r²SCAN run on Zr4GaAlC2 (P-6m2) finished: wavelength (dip in reflectance) = 540 nm, reflectance (dip in reflectance) = 42 %
r2SCAN+rVV10 run on InPS4 (C2/m) finished: layer thickness between outermost nuclei = 3.94 Å, layer spacing in the crystal = 6.09 Å, shortest contact between layers = 3.53 Å
SevenNet-l3i5+D3(BJ) (machine-learned potential) run on BiTeF (P6_3mc) finished: lowest optical phonon at the zone centre (negative if imaginary) = 10.82 cm⁻¹
r²SCAN run on IrZrSi (P-62m) finished: resistivity times mean free path along worst axis = 30.6 ×10⁻¹⁶ Ω m²
r²SCAN run on Mn2Ba2As2O (C2/m), at 600 kelvin finished: lattice thermal conductivity = 1.6 W/(m K), isotopically pure lattice thermal conductivity = 1.6 W/(m K), lattice thermal conductivity in 100 nm grains = 1.3 W/(m K), lattice thermal diffusivity = 0.91 mm²/s, isochoric heat capacity = 1.76 MJ/(m³ K), heat capacity weighted anharmonic linewidth percent of frequency = 3.9
r2SCAN+rVV10 run on La3GeP (Pmmn) finished: bulk modulus = 60 GPa
r²SCAN run on ReTlKF6 (P-31c) finished: effective density of valence states at 300 K = 2.1e+20 per cm³, distance to the next valence band of its spin = 0.02 eV, distance to the valence top of the other spin = 2.40 eV
r2SCAN+rVV10 run on C5H8AgBrN2 (C2/c) finished: mean electron mass = 2.00 m_e
r²SCAN run on 2H-AlN finished: shear modulus (Hill average) = 133.9 GPa, Young's modulus (Hill average) = 331.5 GPa, elastic constant C11 = 412.3 GPa, elastic constant C12 = 139.8 GPa, elastic constant C13 = 103.2 GPa, elastic constant C33 = 381.7 GPa; vs measured: shear modulus = 135 GPa (isotropic average of measured elastic constants), Young's modulus = 340 GPa (98% AlN ceramic), C11 = 410 GPa, C12 = 149 GPa (wurtzite, 298 K), C13 = 99 GPa, C33 = 389 GPa (wurtzite, 298 K)
r2SCAN+U run on FeMgSi2O6 (C2/c) finished: elastic constant (C44) = 68.9 GPa, elastic constant (C55) = 60.8 GPa, elastic constant (C66) = 34.6 GPa, elastic constant (C15) = 24.4 GPa, elastic constant (C25) = 5.8 GPa, elastic constant (C35) = 2.7 GPa
r2SCAN shifted to the HSE06 gap run on V2Pt3Se8 (Pbam) finished: refractive index at 589 nm (along a) = 4.19, refractive index at 589 nm (along b) = 3.75, refractive index at 589 nm (along c) = 4.59
r²SCAN run on Al3BC (P3m1) finished: shear modulus = 41 GPa, Young's modulus = 108 GPa
r²SCAN run on Sr5Ga6O14 (P21/c), at 600 K finished: frequency below which heat is carried in 100 nm grains (50%) = 59 cm-1, frequency below which heat is carried in 100 nm grains (90%) = 350 cm-1
HSE06 run on Ga4CdSb4S (R3m) finished: computed least direct gap = 0.70 eV
r2SCAN+rVV10 run on TeClF5 (P1), (010) slab finished: surface energy = 0.10 J/m2
r²SCAN run on SnNi2Sc2 (P4/mbm), (211) slab, NSP calculation finished: work function = 3.83 eV
HSE06 run on ordered YSe0.8S0.2 (I4/mmm) (remark: doubtful: it includes the strain energy of another functional's geometry) finished: energy of formation = -2.02 eV/atom
r²SCAN run on BeGdCsTe3 (Cmcm) (remark: without scattering by spins) finished: lattice thermal conductivity along a at 300 K by the Boltzmann equation in r2SCAN = 1.19 W/(m K), lattice thermal conductivity along b at 300 K by the Boltzmann equation in r2SCAN = 0.32 W/(m K), lattice thermal conductivity along c at 300 K by the Boltzmann equation in r2SCAN = 0.65 W/(m K), mean lattice thermal conductivity with one isotope of each element at 300 K by the Boltzmann equation in r2SCAN = 0.73 W/(m K), lattice thermal conductivity in its best direction at 300 K by the Boltzmann equation in r2SCAN = 1.19 W/(m K)
vdW-DF3-opt2 run on InSiS3 (P-31m), +1% biaxial strain in the (0001) plane, other dimensions held (remark: without LO-TO splitting) finished: top optical phonon = 562 cm-1
r²SCAN run on Hf2PtSr3O9 (Cmcm) finished: shear modulus = 79 GPa, Young's modulus = 200 GPa
r2SCAN+rVV10 shifted to the HSE06 gap run on RbNaZnTe2 (C2/c) finished: refractive index at long wavelengths = 2.24, electronic permittivity = 5.04, refractive index at 589 nm = 2.42, birefringence at long wavelengths = 0.114, birefringence at 589 nm = 0.117, onset of direct absorption at 1 per μm = 2.79 eV
r²SCAN run on Au3PtMg4 (P4/mmm) finished: reflectance (450 nm) = 81 %, reflectance (550 nm) = 84 %, reflectance (633 nm) = 85 %, reflectance (650 nm) = 84 %
r2SCAN shifted to the HSE06 gap run on Na2Hg2OsO6 (C2/m) finished: computed onset above band gap = 0.13 eV, onset of direct absorption at 10 per μm = 3.75 eV, direct absorption at 589 nm = 0.00 per μm, efficiency of an ideal solar cell 0.5 μm thick by direct absorption = 15.5 %
r²SCAN run on SnAg5Mg2 (I4/mmm) finished: interband ε2 (3 eV) = 5.7, interband ε2 (5 eV) = 2.9